{"formula": "KCu(CO₃)F", "sg": "No. 26", "xc": "r2SCAN meta-GGA", "bulk-to-shear modulus ratio": 2.52, "compressional wave velocity [km s⁻¹]": 5.22, "vt [km s⁻¹]": 2.66, "mean acoustic wave velocity [km s⁻¹]": 2.98, "ΘD [K]": 379, "κph,min [W/m·K]": 1.1}
{"formula": "LaMn₂GeP", "sg": "No. 107", "xc": "r2SCAN meta-GGA", "per-atom electron population of the occupied La(5d) states": 2.3, "occupied La 5d band center relative to the Fermi level [eV]": -2.80, "per-atom electron population of the occupied La(4f) states": 0.2, "occupied La 4f band center relative to the Fermi level [eV]": -2.02, "per-atom electron population of the occupied Mn(3d) states": 5.6, "occupied Mn 3d band center relative to the Fermi level [eV]": -3.24}
{"formula": "Sc₃Si₅", "sg": "No. 43", "xc": "r2SCAN meta-GGA", "modulus of rigidity (G) [GPa]": 70.9, "modulus of elasticity [GPa]": 170, "Poisson's ratio (μ)": 0.20, "ρ [g/cm3]": 3.36, "bulk modulus (K) [GPa]": 95.6, "Ranganathan–Ostoja-Starzewski anisotropy index": 0.15}
{"formula": "AuZn5", "sg": "P-62m", "case": "at 5 GPa", "xc": "r2SCAN+SOC", "density of states within about 0.2 eV of the Fermi energy [states/eV per atom]": 0.152}
{"formula": "Si₄GeSn₃", "sg": "No. 3", "case": "+2.4% uniaxial strain parallel to [001]", "xc": "PET-MAD-S 1.6 (machine-learned potential)", "lowest optical phonon frequency at Γ (imaginary shown as negative) [cm⁻¹]": 62.26}
{"formula": "CaY₂ZrO₆", "sg": "No. 146", "case": "for T = 600 K", "xc": "r2SCAN meta-GGA", "median mean free path of heat carriers [nm]": 38, "median velocity of the phonons responsible for heat conduction [km s⁻¹]": 3.5, "τ_median of heat-conducting phonons [ps]": 8.2}
{"formula": "Ag₂InGaO₄", "sg": "No. 12", "xc": "r2SCAN meta-GGA", "magnetization M [μ_B/atom]": 0.0}
{"formula": "BaCuSi2P3", "sg": "P21/m", "case": "holes", "xc": "r2SCAN+SOC", "remark": "The undoped crystal's own electrons and holes change the coefficient by 10 μV/K or more up to 10¹⁸ per cm³ at 900 K, and the second set's often at heavier doping and lower temperature too. Those values hang on the gap, and on giving electrons and holes the same relaxation time. r2SCAN usually makes a gap too narrow. HSE06 gives these bands a gap of 1.13 eV", "peak thermoelectric power factor per relaxation time at 600 K [×10¹⁰ W/(m K² s)]": 14, "peak thermoelectric power factor per relaxation time at 900 K [×10¹⁰ W/(m K² s)]": 24}
{"formula": "PdPt₂Zn", "sg": "No. 123", "xc": "r2SCAN meta-GGA", "⟨q_Bader⟩(Pd) [e]": 0.11, "⟨q_Bader⟩(Pt) [e]": -0.40, "⟨q_Bader⟩(Zn) [e]": 0.69}
{"formula": "Zn₂Sn₃Ta₂O₁₃", "sg": "No. 2", "xc": "r2SCAN meta-GGA", "computed minimum vertical gap between the valence and conduction bands [eV]": 2.96}
{"formula": "TlNpCl5", "sg": "C2/c", "xc": "r2SCAN+rVV10", "energy above the convex hull [meV per atom]": 44, "energy of cohesion [eV/atom]": 3.88, "ρ [g/cm3]": 4.95, "formation energy per atom including spin-orbit coupling [eV/atom]": -1.871}
{"formula": "MoCrInC", "sg": "P-6m2", "xc": "DFT (PBEsol)", "formation enthalpy [eV/atom]": 0.0}
{"formula": "CaCu₁₂", "sg": "No. 139", "xc": "r2SCAN meta-GGA", "hyperbolic window width [eV]": 0.00, "interband ε2 averaged over 800–2500 nm": 42}
{"formula": "silver (Ag)", "xc": "CHGNet 0.3.0 (machine-learned potential)", "mean atomic volume [Å³/atom]": 18, "expt.": "volume = 16.87 Å³/atom (diffraction)"}
{"formula": "Sc2SbAsO6", "sg": "R3m", "case": "-0.8% biaxial strain in the (10-10) plane", "xc": "DFT-LDA", "mean atomic volume [Å³/atom]": 14}
{"formula": "BaN₄", "sg": "No. 136", "xc": "r2SCAN meta-GGA", "remark": "the magnetic order is undecided", "highest magnetic moment on any atom [Bohr magnetons]": 0.14, "magnetic polarization J [T]": 0.00, "absolute spin polarisation at the Fermi level [%]": 0.00}
{"formula": "P6/mmm ThIr5(10-10) on Pmc21 InGaN2(010) [wurtzite (10-10)]", "xc": "r2SCAN+rVV10", "remark": "this method failed a lab check: work of separation", "work per unit area to separate the interface into two free surfaces [J m-2]": 2.98}
{"formula": "RhAsO₄", "sg": "No. 65", "case": "using the RhSbO₄ cell parameters", "xc": "DFT-LDA", "computed bandgap [eV]": 0.0}
{"formula": "ScPdZn", "sg": "No. 189", "xc": "r2SCAN meta-GGA", "spectral reflectance R(λ) at 450 nm [%]": 49, "spectral reflectance R(λ) at 550 nm [%]": 57, "spectral reflectance R(λ) at 633 nm [%]": 62, "spectral reflectance R(λ) at 650 nm [%]": 62}
{"formula": "CaBiBS₄", "sg": "No. 12", "xc": "r2SCAN+rVV10", "computed single-layer band gap [eV]": 2.60, "computed minimum vertical band gap of the free-standing layer [eV]": 2.88, "computed single-layer band gap including spin-orbit interaction [eV]": 2.34}
{"formula": "LaPt₂GaSi", "sg": "No. 129", "xc": "r2SCAN meta-GGA", "average volume of lanthanum atoms by Bader partitioning [Å³]": 20.3, "average volume of platinum atoms by Bader partitioning [Å³]": 23.6, "average volume of gallium atoms by Bader partitioning [Å³]": 14.5, "average volume of silicon atoms by Bader partitioning [Å³]": 12.2}
{"formula": "Ga6PAs5", "sg": "C222", "xc": "PET-OMAD-S (machine-learned potential)", "lowest optical phonon frequency at Γ (imaginary shown as negative) [cm⁻¹]": 67.49, "directionally averaged lattice thermal conductivity κL at 300 K [W/m·K]": 23.33, "direction-averaged lattice contribution to the thermal conductivity at 300 K with every element isotopically pure [W/m·K]": 23.63}
{"formula": "CrTiS4", "sg": "P2/m", "xc": "r2SCAN+rVV10", "Cr local moment [Bohr magnetons]": 2.37, "Ti local moment [Bohr magnetons]": 0.07}
{"formula": "Ca₂LaAl₉", "sg": "No. 166", "xc": "r2SCAN meta-GGA", "real permittivity ε′ at 633 nm": -14, "optical dielectric constant (imaginary part, 633 nm)": 26}